Computed values

cubic calcium difluoride was studied in AFQMC, where its mean atomic volume equals 13.5 Å3/atom. In the lab, CaF2 (Fm-3m) shows a volume of 13.50 Å³/atom (100 K, diffraction).

A random alloy of B<sub>0.633</sub>Ni<sub>0.367</sub>As [F-43m] was studied in r2SCAN, where its mean atomic volume equals 14.8 Å3/atom.

Within r2SCAN+D3(BJ), indium(II) sulfide (InS) [C2/m] is found to have a mean atomic volume of 26.2 Å3/atom. As measured, InS (Pnnm) has a volume of 23.29 Å³/atom (diffraction).

Within vdW-DF-cx, L10 platinum manganese is found to have a mean atomic volume of 14.1 Å3/atom. In experiments on MnPt (P4/mmm), the volume is 14.66 Å³/atom (diffraction).

FePt<sub>15</sub>Zn<sub>4</sub> [P4/mmm] was studied in r2SCAN, where its mean atomic volume equals 14.8 Å3/atom.

Co<sub>2</sub>SnTi [P4/mmm] was studied in PBEsol, where its mean atomic volume equals 13.7 Å3/atom. Experiment gives Co2SnTi (Fm-3m) a volume of 13.91 Å³/atom (diffraction).

Within r2SCAN, MgPd3Sn3 [R-3] is found to have a mean atomic volume of 20.6 Å3/atom.

Within r2SCAN+D3(BJ), C<sub>18</sub>H<sub>12</sub>CuS<sub>12</sub> [P-1] (under biaxial strain of +1.5% in the (010) plane) is found to have a mean atomic volume of 12.7 Å3/atom. Experimentally, unstrained C18H12CuS12 (P-1) has a volume of 12.90 Å³/atom (293 K, diffraction).